Computed values

## YPtPdIn (P6₃mc)
PBEsol+DMFT results
γ: 5.468 mJ/(mol K²)

## NbMo2O8 (P-3m1), on the lattice of CrMo2O8
PBEsol+DMFT results
γ: 14.27 mJ/(mol K²)

## Ti₃Ir₂Zn₃(10-10) surface (P-62m), 12.0 Å thick film
PBEsol+DMFT results
γ: 11.648 mJ/(mol K²)

## lacunar spinel Nb₄GaS₈
PBEsol+DMFT results
γ: 17.61 mJ/(mol K²)

## BaSrRhO₃ (C2/m)
PBEsol+DMFT results
γ: 8.238 mJ/(mol K²)

## MoSiC₂ (P6₃mc)
PBEsol+DMFT results
γ: 2.984 mJ/(mol K²)

## V₂Ru₄GaSi (P4₂/mmc)
PBEsol+DMFT results
γ: 14.912 mJ/(mol K²)

## VW3Se8 (Pmm2)
PBEsol+DMFT results
γ: 9.04 mJ/(mol K²)

## FePtGa2 (P4/mmm)
PBEsol+DMFT results
γ: 12.172 mJ/(mol K²)

## NiPt (R-3m), fixed RuPt cell
PBEsol+DMFT results
γ: 25.12 mJ/(mol K²)
measured: unstrained Pt0.5Ni0.5 (alloy, disordered fcc, Fm-3m): Sommerfeld coefficient = 12.81 mJ/(mol K²) (polycrystal, disordered, low-temperature specific heat)

## NbMnCoGa(110) surface (F-43m), 4.2 Å thick film
PBEsol+DMFT results
γ: 50.64 mJ/(mol K²)

## HfTi2Pt9 (P-3m1)
PBEsol+DMFT results
γ: 7.86 mJ/(mol K²)

## hexagonal C40 titanium disilicide (TiSi2)
PBEsol+DMFT results
γ: 3.237 mJ/(mol K²)
measured: TiSi2 (Fddd): Sommerfeld coefficient = 3.36 mJ/(mol K²) (from 1.6 to 22 K, from the heat capacity, on a single crystal)

## Sc2CoRh3Sn2 (Fmmm)
PBEsol+DMFT results
γ: 13.432 mJ/(mol K²)

## TiWSe₂Te₂ (P-6m2), fixed NbWSe₂Te₂ cell
PBEsol+DMFT results
γ: 5.874 mJ/(mol K²)

## Pd₂Se₃ (R-3m)
PBEsol+DMFT results
γ: 3.960 mJ/(mol K²)

## Ru₂Rh (P6₃/mmc)
PBEsol+DMFT results
γ: 8.712 mJ/(mol K²)

## CaMn₂P₂ (P-3m1)
PBEsol+DMFT results
γ: 63.50 mJ/(mol K²)

## Ti₂S (P6₃/mmc)
PBEsol+DMFT results
γ: 5.391 mJ/(mol K²)

## Ni5Si (Cmmm), (010) surface, 15.3 Å film
PBEsol+DMFT results
γ: 39.342 mJ/(mol K²)

## LaNbP₂ (R-3m)
PBEsol+DMFT results
γ: 4.028 mJ/(mol K²)

## Ni2PtTe6 (R-3)
PBEsol+DMFT results
γ: 11.889 mJ/(mol K²)

## HfTi3MoSe10 (P3m1)
PBEsol+DMFT results
γ: 9.63 mJ/(mol K²)

## Rh₃PtAl₄ (Pmmm), at a pressure of 3 GPa
PBEsol+DMFT results
γ: 4.800 mJ/(mol K²)